Calculated properties

[HSE06] Ca12Gd5ZrTiTa5O36 (space group P-1): computed energy gap = 4.8 eV
[r²SCAN] RbLu2CuSe3S (space group Cmcm): computed energy gap = 1.4 eV
[DD-RSH-CAM] CH3BrClF (space group Pnma): computed energy gap = 6.3 eV
[r²SCAN] PdIr2F9 (space group P-1): computed energy gap = 0.0 eV
[HSE06] Ag3SbSe4 (space group Pmn21): computed energy gap = 0.9 eV
[HSE06] Cs2HgSBr6 (space group I4/mmm): computed energy gap = 2.0 eV
[r2SCAN+rVV10] PaS2Cl (space group Cmcm): computed energy gap = 0.4 eV
[TM] tetradymite-type Bi2Te2Se (space group R-3m), +0.75% uniaxial strain along [1-100]: computed energy gap = 0.3 eV [lab value: unstrained Bi2Te2Se (kawazulite, rhombohedral tetradymite-type, R-3m): band gap = 0.3 eV (single crystal, 295 K, infrared reflectance with Kramers-Kronig analysis)]